Computed values

r2SCAN+rVV10 gives C₃₄H₃₀N₄O₁₂ in P1̄ an occupation n_2p per C atom of 2.6, an occupied C 2p band center relative to the valence band maximum of -4.93 eV, an occupation n_1s per H atom of 0.6, an occupied H 1s band center relative to the valence band maximum of -6.11 eV, an occupation n_2p per O atom of 4.8 and an occupied O 2p band center relative to the valence band maximum of -4.01 eV. hybrid DFT (HSE06) predicts that Zr₂NiNaF₁₁ in C2/m has a max. abs. magnetic moment per Ni atom (within atomic spheres) of 1.78 μ_B. Measurements on IrTe2 (P-3m1) find a plasma energy of 4.84 eV (roughly, in the basal plane, at 300 K, by optical reflectance, on a single crystal). r2SCAN+rVV10, from the Fermi surface predicts that triclinic IrTe2 in P-1 has a direction-averaged plasma frequency of 3.30 eV. DFT-LDA predicts that CmCo₂ in Fd3̄m (remark: not the ground state) has a DOS near EF (about ±0.2 eV) of 1.604 states/eV per atom, a spin polarisation of the electronic states near the Fermi level of 27.87 % and a maximum local spin moment of 6.449 μ_B. DFT (r2SCAN) predicts that Li3Y3PaS8 in R-3m has an effective density of states in the valence band at 300 K of 6.5e+20 cm^-3, an energy separation to the next valence band of the same spin of 2.25 eV and a separation of the valence-band edges of the two spin channels of 2.25 eV. DFT (r2SCAN) predicts that AlZn₂Ag₈ in C2/m has an unscreened Drude ħω_p of 7.92 eV, a minimum unscreened plasma energy over polarizations of 7.34 eV, a Q_LSP (−ε′/ε″) at 633 nm of 3.9, a fraction of incident sunlight absorbed by an opaque specimen of 16 %, a fraction of daylight transmitted by a 10-nm-thick film of 46 % and a spectral width of the hyperbolic regime of 0.00 eV. r2SCAN with HSE06 band edges gives a Ho substitutional on Cs (Ho_Cs) in NH₄CsF₂ in Pnma (remark: further charges may be stable) a no-phonon line energy for hole trapping by the defect in charge state +1 of 5.59 eV, a dFC (hole capture, initial charge state +1) of 4.36 eV, a mean phonon energy ħω for hole capture at q = +1 of 135 meV and a classical barrier ΔEb for non-radiative hole capture in the +1 charge state of 0.09 eV. r2SCAN+rVV10 predicts that ordered CsRbTe₀.₅Se₀.₅ in P4mm has an E(VB) − E(VB−1) of 0.00 eV.